According to r2SCAN, CdGeTeO$_6$ in P312 has a hole mass (harmonic mean over directions) of 1.193 m_e, a shear modulus (Hill average) of 61.39 GPa, a Young's modulus (Hill average) of 160.5 GPa, an elastic constant C11 of 309.8 GPa and an elastic constant C12 of 143.3 GPa.

According to GAM, ordered HfCl$_2$I$_{0.5}$Br$_{1.5}$ in P1 (remark: doubtful) has a hole mass (harmonic mean over directions) of 2.739 m_e.

At the r2SCAN+D3(BJ)-ATM level, magnesium metasilicate in R32 shows a hole mass (harmonic mean over directions) of 2.794 m_e.

According to r2SCAN, nickel orthosilicate spinel (under biaxial strain of +3% in the (001) plane) has a hole mass (harmonic mean over directions) of 1.319 m_e, a largest spin moment on one atom of 1.670 μB and a mean in-plane stress, positive in tension of 10.45 GPa. When Ni2SiO4 (Pnma) is measured, the ordered moment is 2.08 μB (for Ni, the larger of two sites' moments, at 2 K, by neutron diffraction, on a powder).

According to PBEsol, ordered Zn$_{0.25}$Cd$_{0.75}$GeN$_2$ in P1 (remark: doubtful) has a hole mass (harmonic mean over directions) of 0.408 m_e.

At the LAK level, Li$_2$AgF$_3$ in P-3m1 (remark: doubtful: the cell isn't fully relaxed) shows a hole mass (harmonic mean over directions) of 2.939 m_e and a median energy of the optical transitions of 10.74 eV.

At the r2SCAN level, TaSbO$_5$ in P4/n shows a hole mass (harmonic mean over directions) of 2.677 m_e and a highest zone-centre vibration of the computed cell of 913.0 cm⁻¹.

According to r2SCAN, NaInSe2 in I-42d has a hole mass (harmonic mean over directions) of 0.571 m_e.

At the LDA level, chalcopyrite copper aluminum diselenide (under biaxial strain of +3% in the (100) plane) shows a hole mass (harmonic mean over directions) of 0.331 m_e, an energy relative to the unstrained cell of 9.377 meV/atom and a mean in-plane stress, positive in tension of 2.303 GPa.

At the r2SCAN level, Ga$_3$PAsSb in Cmc2$_1$ shows a hole mass (harmonic mean over directions) of 0.155 m_e.

According to PBEsol, GaAl$_2$B$_2$N$_5$ in Cm (remark: doubtful) has a hole mass (harmonic mean over directions) of 0.830 m_e.

At the r2SCAN-L level, ordered Sr$_{0.5}$Ca$_{0.5}$O$_2$ in C2 shows a hole mass (harmonic mean over directions) of 1.649 m_e.